Task: estimate the DFT-r2SCAN result for intermetallic SrAu₃Ga₂ [C2/m, No. 12].
Answer: computed band gap with spin-orbit coupling 0.00 eV

Q: What does r2SCAN+SOC give for Mg2ScNbN4 [P2/m] (remark: The undoped crystal's own electrons and holes change the coefficient by 10 μV/K or more up to 10¹⁸ per cm³ at 600 K and up to 10¹⁹ at 900 K, and the second set's often at heavier doping and lower temperature too. Those values, of which some even have their sign reversed, hang on the gap, and on giving electrons and holes the same relaxation time. r2SCAN usually makes a gap too narrow. HSE06 gives these bands a gap of 1.08 eV)?
A: The undoped Seebeck coefficient (best conducting, 300 K) is -257 μV/K, the undoped Seebeck coefficient (best conducting, 600 K) is -231 μV/K, the undoped Seebeck coefficient (best conducting, 900 K) is -192 μV/K, the undoped Seebeck coefficient (second, 300 K) is -334 μV/K, the undoped Seebeck coefficient (second, 600 K) is -213 μV/K and the undoped Seebeck coefficient (second, 900 K) is -149 μV/K.

Q: What does DFT-r2SCAN give for intermetallic Sr₆Rh₂Pd [P3̄1m, No. 162]?
A: The electrons per atom (filled shells, Rh 4d) is 9.2, the band centre from the Fermi level (filled shells, Rh 4d) is -1.41 eV, the electrons per atom (filled shells, Pd 4d) is 9.8 and the band centre from the Fermi level (filled shells, Pd 4d) is -2.61 eV.

Q: What does rev-vdW-DF2 give for MoPt2Se6 [C2/m]?
A: The formation energy is -0.3 eV/atom.

Task: estimate the r2SCAN+rVV10 result for C5H5CoN2S2 [P21/c].
Answer: electron density of states mass 8.6 m_e, effective density of conduction states at 300 K 6.4e+20 per cm³, distance to the next conduction band 0.00 eV, hole mass 6.8 m_e, hole density of states mass 7.8 m_e and effective density of valence states at 300 K 5.5e+20 per cm³

Task: estimate the r2SCAN+rVV10 with HSE06 band edges result for In2Se3-up/SnSe bilayer (remark: unreliable, as it has next to no gap; this method failed a lab check: barrier for holes).
Answer: hole barrier from the lower sheet into the upper 1.538 eV

Q: What does r2SCAN+rVV10 give for intermetallic Sr₂SnBi₄ [P4̄m2, No. 115]?
A: The unscreened plasma energy of free electrons is 4.41 eV, the least unscreened plasma energy over polarisations is 0.90 eV, the lowest plasmon is 12.80 eV, the sunlight absorbed by an opaque piece is 46 %, the daylight through a 10 nm film is 37 % and the width of hyperbolic range is 0.45 eV.

Task: estimate the DFT-HSE06 result for a (110)-oriented surface of scandium chromium fluoride (Sc₂CrF₈) [C2/m, No. 12] (5.1 Å thick film).
Answer: surface energy 0.5 J/m2

Task: estimate the DFT-HSE06 result for Sr₂Cu₂CmRuO₉ [P3m1, No. 156].
Answer: computed least direct gap 1.53 eV

Q: What does DFT-r2SCAN give for titanium niobium aluminum carbide (TiNb₃Al₂C₂) [P3m1, No. 156]?
A: The field gradient Vzz (Ti) is 2.09 ×10²¹ V/m², the field gradient's asymmetry (Ti) is 0.00, the quadrupole coupling size (Ti) is 12.5 MHz and the highest NQR line (Ti) is 2.68 MHz.

Q: What does DFT-r2SCAN give for TaNbPdNi [P4mm]?
A: The resistivity at 300 K is 19 μΩ cm.

Task: estimate the r2SCAN+rVV10 result for mercury beryllium telluride (Hg₂BeTe₃) [Cmc2₁, No. 36].
Answer: density 7.36 g/cm³, energy above competing phases 13 meV/atom and cohesive energy 2.40 eV/atom

Task: estimate the r2SCAN+rVV10 result for potassium praseodymium telluride (KPrTe₄) [P4/nbm, No. 125].
Answer: electron effective mass 0.52 m_e

Q: What does DFT-r2SCAN give for Bi2Al4O9 [Pbam]?
A: The density is 6.21 g/cm³, the energy above competing phases is -27 meV/atom and the cohesive energy is 5.63 eV/atom.
When it is measured, the density is 6220 kg/m³.

Q: What does r2SCAN+U+rVV10 give for cesium cobalt rhodium chloride (CsCoRhCl₆) [C2, No. 5]?
A: The electron effective mass is 11.00 m_e.

Task: estimate the DFT-PBEsol result for orthorhombic RuB₂ (+0.5% (100) biaxial strain).
Answer: lowest optical phonon at the zone centre (negative if imaginary) 137.4 cm⁻¹

Q: What does HSE06+D3(BJ) give for VMo₃S₇Se [P3m1, No. 156] (at the lattice parameters of NbMo₃S₇Se)?
A: The magnetic moment is 0.1 μB/atom.

Q: What does BLYP give for SbAs [R3m, No. 160] (remark: it relaxed far from the starting structure)?
A: The lattice constant a is 3.983 Å and the lattice constant c is 31.740 Å.
In experiments on it, a = 4.066, c = 10.889 Å (single crystal, 295 K, single-crystal X-ray diffraction).

Task: estimate the DFT-HSE06 result for calcium gallium iodide (CaGaI₃) [C2/m, No. 12].
Answer: computed smallest direct gap 3.735 eV

Q: What does MACE-MPA-0+D3(BJ) (machine-learned potential) give for In₂SiGeS₆ [Cm, No. 8]?
A: The volume is 23 Å³/atom.

Task: estimate the DFT-HSE06 result for Pd2CuAl3 [P-3m1] (remark: doubtful: it includes the strain energy of another functional's geometry).
Answer: formation energy -0.8 eV/atom

Task: estimate the r2SCAN+rVV10 result for Ag3TaTe4 [P-43m].
Answer: elastic constant (C11) 42.4 GPa, elastic constant (C12) 12.5 GPa and elastic constant (C44) 8.3 GPa

Task: estimate the DFT-r2SCAN result for intermetallic CrFe₂ [P3̄m1, No. 164].
Answer: plasma frequency 5.24 eV, rms Fermi velocity 3.81 ×10⁵ m/s, resistivity times mean free path 7.58 ×10⁻¹⁶ Ω m², lowest plasma frequency 4.78 eV, highest plasma frequency 6.04 eV and resistivity times mean free path along best axis 5.94 ×10⁻¹⁶ Ω m²

Q: What does DFT-r2SCAN give for intermetallic Ca₂Ag₃Sn [Fmmm, No. 69]?
A: The colour CIELAB (L*) is 81, the colour CIELAB (a*) is 1, the colour CIELAB (b*) is -4 and the colour CIELAB (C*) is 4.

Task: estimate the r2SCAN shifted to the HSE06 gap result for KSeF₆ [R3̄m, No. 166].
Answer: computed onset above band gap 0.03 eV, onset of direct absorption at 10 per μm 1.91 eV, direct absorption at 589 nm 2.0 per μm and efficiency of an ideal solar cell 0.5 μm thick by direct absorption 11.4 %

Task: estimate the DFT-r2SCAN result for intermetallic Sr₂Ca₅Al₂ [Cmce, No. 64].
Answer: cohesive energy 2.43 eV/atom and density 1.96 g/cm³

Task: estimate the r2SCAN+U result for titanium tungsten oxide (Ti₃WO₉) [C2, No. 5].
Answer: shear modulus 89 GPa and Young's modulus 227 GPa

Task: estimate the r2SCAN+rVV10 result for NH₄CrCl₃ [P2₁/c, No. 14].
Answer: volume 14 Å³/atom

Task: estimate the r2SCAN+rVV10 result for a R3̄m Bi₂Te₂Se(0001)/F4̄3m GaSb(111)A stack.
Answer: work of separation 0.425 J/m², shortest distance across 2.94 Å and interface dipole 0.0956 eV

Task: estimate the GLLB-SC result for AlGa3O6 [R3] (+1% biaxial strain in the (0001) plane).
Answer: electron effective mass 0.32 m_e

Task: estimate the r2SCAN+U result for wüstite (FeO).
Answer: spin moment of Fe 3.37 μB
Measurements on FeO (Fm-3m) find an ordered moment of 4.03 μB (for Fe, for the composition Fe₀.₉₉O, at 8 K, by neutron diffraction, on a powder).

Q: What does DFT-r2SCAN give for strontium nickel platinum antimonide (Sr₂Ni₃PtSb₄) [P4̄m2, No. 115]?
A: The states at the Fermi level per eV per atom of its element (Sr 4d) is 0.36, the states at the Fermi level per eV per atom of its element (Ni 3d) is 0.68, the states at the Fermi level per eV per atom of its element (Pt 5d) is 0.43, the states at the Fermi level per eV per atom of its element (Sb 5s) is 0.063 and the states at the Fermi level per eV per atom of its element (Sb 5p) is 0.42.